First-principles data

1. C2NbZr (space group R-3m): PBEsol+DMFT electronic heat capacity coefficient γ 3.116 mJ/(mol K²)
2. AlNNiSc (100) (space group P4/nmm), slab thickness = 5.0 Å: PBEsol+DMFT electronic heat capacity coefficient γ 18.524 mJ/(mol K²)
3. Hf4RhRu (space group P4/mmm): PBEsol+DMFT electronic heat capacity coefficient γ 10.152 mJ/(mol K²)
4. MgNiPd2 (space group P4/mmm): PBEsol+DMFT electronic heat capacity coefficient γ 35.288 mJ/(mol K²)
5. L12 Pd3Sn (space group Pm-3m), biaxial ε∥ = +0.75%, (111) plane: PBEsol+DMFT electronic heat capacity coefficient γ 1.500 mJ/(mol K²)
6. ScTiSi, (001) film, about 7 Å thick (on the ordered crystal's own axes), with Y for the outermost Sc: PBEsol+DMFT electronic heat capacity coefficient γ 7.002 mJ/(mol K²)
7. hexagonal Ni3Sn, biaxial ε∥ = -0.8%, (0001) plane: PBEsol+DMFT electronic heat capacity coefficient γ 6.944 mJ/(mol K²) [measured: Ni3Sn (P63/mmc): Sommerfeld coefficient 9 mJ/(mol K²) (from the heat capacity, on a polycrystal)]
8. FePb2 (space group P4_2/mnm): PBEsol+DMFT (remark: not the ground state) electronic heat capacity coefficient γ 15.309 mJ/(mol K²)
9. Co6AlGaSi4 (space group P6/mmm): PBEsol+DMFT electronic heat capacity coefficient γ 34.44 mJ/(mol K²)
10. α-Ti, biaxial ε∥ = +1.5%, (10-10) plane: PBEsol+DMFT electronic heat capacity coefficient γ 2.830 mJ/(mol K²) [measured: unstrained Ti (α, A3, P63/mmc): Sommerfeld coefficient 3.3 mJ/(mol K²)]
11. BMo2P (space group P6_3/mmc): PBEsol+DMFT electronic heat capacity coefficient γ 6.136 mJ/(mol K²)
12. TiNbCo16 (space group C2/m): PBEsol+DMFT electronic heat capacity coefficient γ 207.7 mJ/(mol K²)
13. Zr2CoAs2 (space group P63/mmc): PBEsol+DMFT electronic heat capacity coefficient γ 20.230 mJ/(mol K²)
14. CoGaMg (space group I4mm): PBEsol+DMFT electronic heat capacity coefficient γ 15.675 mJ/(mol K²)
15. CrMoN4Ta2 (11-20) (space group P-6m2), slab thickness = 4.2 Å: PBEsol+DMFT electronic heat capacity coefficient γ 13.568 mJ/(mol K²)
16. HfSe6V2 (space group C2/m): PBEsol+DMFT electronic heat capacity coefficient γ 35.289 mJ/(mol K²)